Task: estimate the r²SCAN result for Cu3Te2 (P21/m).
Answer: N_3d(E$_F$) of Cu in states/(eV·Cu atom) 0.19, N_5s(E$_F$) of Te in states/(eV·Te atom) 0.011 and N_5p(E$_F$) of Te in states/(eV·Te atom) 0.62

Q: What does r2SCAN+U give for rhombohedral Co$_2$MgF$_6$ (R3)?
A: The valence-band hole effective mass within the ab plane is 32 m_e.

Task: estimate the BEEF-vdW result for 1T-niobium diselenide.
Answer: volume per atom 23 Å³ per atom
Experiment gives NbSe2 (P-6m2) a volume of 21.56 Å³/atom (diffraction).

Q: What does vdW-DF-cx give for paraelectric rubidium dihydrogen phosphate (I$\bar{4}$2d)?
A: The calculated smallest direct band-gap energy E$_g$,dir is 5.78 eV.

Task: estimate the r²SCAN result for hexagonal Ga$_2$Co$_3$Ca (P6/mmm).
Answer: density of electronic states at ε$_F$ 0.46 per eV per atom

Task: estimate the r2SCAN+rVV10 shifted to the HSE06 gap result for monoclinic C$_7$H$_8$CdN$_4$O$_5$S (P2$_1$).
Answer: refractive index for 589 nm light polarised at an angle of 51° to the a-axis 1.57, RI at 589 nm (along b) 1.82 and n (λ = 589 nm, E at 37° to c) 1.86

Task: estimate the r²SCAN result for tetragonal AlPd$_4$Y$_2$Ge$_3$ (P$\bar{4}$m2).
Answer: shear modulus 37.8 GPa, elastic modulus (E) 103 GPa, Poisson's coefficient ν 0.36, theoretical density 7.75 g/cm³, incompressibility K 126 GPa and universal anisotropic index 0.53

Q: What does r²SCAN give for orthorhombic GaNi$_2$Sc$_7$ (Cmc2$_1$)?
A: The volume per atom is 21 Å³ per atom.

Task: estimate the r²SCAN result for L21 InTiPd$_2$.
Answer: ΔH$_f$ -0.6 eV/atom

Q: What does r2SCAN+rVV10 give for tetragonal AlCd$_2$AgSe$_4$ (I$\bar{4}$2m)?
A: The bulk-to-shear modulus ratio is 3.65, the longitudinal sound velocity is 3.84 km/s, the v$_t$ is 1.72 km/s, the v$_m$ is 1.94 km/s, the Debye temperature θ$_D$ is 194 K and the minimum lattice thermal conductivity is 0.46 W/mK.

Q: What does r²SCAN give for a (100) slab of tetragonal ordered Ba$_{0.25}$Sr$_{0.75}$TiO$_3$ (P4/mmm) (outermost layer BaSr$_3$O$_4$, subsurface Ti$_4$O$_8$ and, on the other side, outermost layer Ti$_4$O$_8$, subsurface BaSr$_3$O$_4$)?
A: The surface energy γ̄ (mean of top and bottom surfaces) is 1.21 J m⁻², the occupied surface-state energy referenced to the valence band top is 1.11 eV and the mean tensile surface stress averaged over in-plane directions is 2.1 N/m.

Task: estimate the r²SCAN result for orthorhombic ruthenium ditelluride.
Answer: shear modulus 75.7 GPa, elastic modulus (E) 186 GPa, Poisson's coefficient ν 0.23, theoretical density 8.53 g/cm³, incompressibility K 115 GPa and universal anisotropic index 0.41
Measurements on RuTe2 (pyrite, Pa-3) find a density of 9.066 g/cm³.

Task: estimate the r²SCAN result for tetragonal Co$_3$Pu$_4$Ce (P4/mbm).
Answer: Ce 5d orbital occupancy per atom 2.6, E$_F$-referenced center of mass of the occupied Ce 5d partial DOS -2.25 eV, Ce 4f orbital occupancy per atom 1.1, E$_F$-referenced center of mass of the occupied Ce 4f partial DOS -1.31 eV, Pu 6d orbital occupancy per atom 2.4 and E$_F$-referenced center of mass of the occupied Pu 6d partial DOS -2.12 eV

Task: estimate the r²SCAN result for tetragonal AuIrTa$_2$ (P4/mmm).
Answer: abs. cross section per particle volume (small sphere in water, 400–700 nm) 14 μm²/μm³ and abs. cross section per particle volume (small sphere in water, 700–1350 nm) 4.9 μm²/μm³

Task: estimate the r²SCAN result for triclinic InMg$_2$ (P$\bar{1}$).
Answer: elastic stiffness C11 80.2 GPa, elastic stiffness C12 32.1 GPa, elastic stiffness C13 24.5 GPa, elastic stiffness C22 66.2 GPa, elastic stiffness C23 37.5 GPa and elastic stiffness C33 71.8 GPa

Task: estimate the vdW-DF-cx result for tetragonal V$_5$S$_4$ (I4/m).
Answer: DOS near E$_F$ (about ±0.2 eV) 0.644 states/eV per atom

Q: What does LDA give for orthorhombic Hg$_3$PbS$_2$Se$_2$ (Pmm2) (chemically ordered, Aem2) (remark: doubtful: it includes the strain energy of another functional's geometry)?
A: The ΔE relative to the Fmm2 configuration is 3.654 meV/atom.

Q: What does r2SCAN+rVV10 give for orthorhombic K$_3$P$_{11}$ (Pbcn)?
A: The elastic stiffness C11 is 28.8 GPa, the elastic stiffness C12 is 16.9 GPa, the elastic stiffness C13 is 6.4 GPa, the elastic stiffness C22 is 25.3 GPa, the elastic stiffness C23 is 14.3 GPa and the elastic stiffness C33 is 20.5 GPa.

Task: estimate the r2SCAN+U shifted to the HSE06 gap result for monoclinic Co$_2$SiP$_4$O$_{14}$ (C2/c).
Answer: refractive index in the long-wavelength limit 1.62, clamped-ion dielectric permittivity ε(∞) 2.63, RI at 589 nm 1.63, optical anisotropy Δn in the long-wavelength limit 0.031, 589 nm birefringence 0.033 and V$_d$ 72

Task: estimate the r2SCAN+rVV10 result for RuAl (110) on a MgCO$_3$ (10$\bar{1}$4) substrate (remark: this method failed its lab check).
Answer: work of separation W$_{sep}$ 0.55 J m⁻², work of adhesion (lesser of the work of separation and twice the metal surface energy) 0.55 J m⁻² and equilibrium wetting angle θ$_{eq}$ 143 degrees

Task: estimate the r2SCAN+rVV10 result for tetragonal Ga$_2$Sr$_3$O$_6$ (I4/mmm).
Answer: theoretical density 5.59 g/cm³, energy relative to the most stable decomposition products 3 meV/atom and cohesive energy per atom 5.35 eV/atom

Q: What does r²SCAN give for orthorhombic InSr$_2$LiGe$_2$ (Pnma)?
A: The ε′(633 nm) is 16 and the imaginary part of the dielectric function at 633 nm is 25.

Q: What does DD-RSH-CAM give for a hydrogen interstitial in monoclinic Ca$_4$GeN$_4$ (P2$_1$/c)?
A: The (+/-) CTL above the VBM is 2.19 eV and the (+/-) CTL below the CBM is 0.71 eV.

Q: What does HSE06 with spin–orbit coupling give for hole transport in monoclinic Cs$_4$Sb$_2$O$_5$ (Cm)?
A: The maximum power factor divided by relaxation time at 300 K is 8.5 ×10¹⁰ W/(m K² s), the maximum power factor divided by relaxation time at 600 K is 10 ×10¹⁰ W/(m K² s) and the maximum power factor divided by relaxation time at 900 K is 9.1 ×10¹⁰ W/(m K² s).